Simulation summary

formula & space group & system & method & bulk resistivity at room temperature [μΩ·cm] & measured \\
\hline
hexagonal PdCu & P$\bar{6}$m2 & - & DFT (PBEsol) & 3.2 & PdCu (Pm-3m): resistivity 5.48 μΩ cm (polycrystal, 295 K, resistometry) \\
Pr2InGe2 & P4/mbm & - & DFT (r2SCAN) & 52.0 & - \\
fluorite-type PtGa2 & Fm-3m & - & PBEsol+SOC & 12.0 & resistivity 19.05 μΩ cm (single crystal, 293 K, four-probe) \\
tetragonal CaYPt$_{2}$ & P4/mmm & - & DFT (r2SCAN) & 6.9 & - \\
tetragonal HfSiAs & P4/nmm & - & DFT (r2SCAN) & 18.2 & - \\
cubic Ta (tantalum) & Im$\bar{3}$m & - & PBEsol+SOC & 13.0 & resistivity 12.45 μΩ cm (293 K) \\
CaPtAl2 & R3m & on the lattice of BaPtAl2 & DFT (r2SCAN) & 25.4 & - \\
tetragonal LaNiRuGe$_{2}$ & I$\bar{4}$m2 & - & DFT (r2SCAN) & 22.3 & - \\
orthorhombic CoNi$_{5}$ & Cmmm & - & DFT (PBEsol) & 1.9 & - \\
hexagonal W$_{2}$RuAl$_{3}$ & P6$_{3}$/mmc & - & DFT (r2SCAN) & 35.5 & - \\
rhombohedral Nb$_{2}$AlC & R3m & - & DFT (r2SCAN) & 15.7 & Nb2AlC (P63/mmc): resistivity 29 μΩ cm (300 K) \\
monoclinic Co$_{2}$CuAl$_{5}$ & Pm & - & DFT (PBEsol) & 19.4 & - \\
rhombohedral Nb$_{2}$W$_{5}$ & R$\bar{3}$m & - & DFT (r2SCAN) & 4.7 & - \\
TiCu4Al & F-43m & - & DFT (PBEsol) & 49.3 & - \\
orthorhombic Y$_{2}$HfN$_{3}$ & Immm & - & DFT (r2SCAN) & 16.0 & - \\
PtBi2 & P31m & - & DFT (r2SCAN) & 56.2 & resistivity 76.8 μΩ cm (trigonal layered, single crystal, in the basal plane, 300 K, four-probe transport) \\